First-principles data

1. Mg₂Cu₄ZnPb (P6₃/mmc): r2SCAN formation energy 0.0 eV atom⁻¹
2. Cs₂AsBrCl₄ (I4mm): HSE06 computed bandgap energy 3.9 eV
3. Mn₃As₂ (P4₂/nmc): r2SCAN+rVV10 formation energy -0.4 eV atom⁻¹
4. Ba2CaMoO6 (Fm-3m): HSE06 computed minimum direct band gap 3.59 eV, ρ_calc 5.73 g/cm³
5. HgS (mercury sulfide) (P3₂21): PBE static relative permittivity 11 [measured: static permittivity 20 (cinnabar, at 1 MHz)]
6. Ni₃In₂Sb (P6̄m2): r2SCAN mean atomic volume 17 Å3/atom
7. Zr₅Co₄Sb₅ (I4̄m2): r2SCAN ρ_calc 7.86 g/cm³, formation energy with respect to competing phases 45 meV atom⁻¹, cohesive energy 5.02 eV atom⁻¹, DOS(EF) 0.19 per eV per atom
8. Sr3Sc2O5I2 (I4/mmm): r2SCAN+rVV10 formation energy -3.2 eV atom⁻¹
9. Rh2O3(II)-type aluminum oxide: HSE06 mean atomic volume 8 Å3/atom [measured: Al2O3 (R-3c): volume 8.47 Å³/atom (diffraction)]
10. TiRuAgAl (I4̄m2): PET-OMat-S (machine-learned potential) K0 155 GPa
11. Rh₃Ga (I4/mmm): PBE formation energy -0.3 eV atom⁻¹
12. Pt3In/Re(0001) at +2% strain, 250 °C: VASP (RPBE) minimum exchange energy with the second layer 1.17 eV, adsorption energy of CO -0.859 eV, C–O stretching frequency of atop CO 2047 cm⁻¹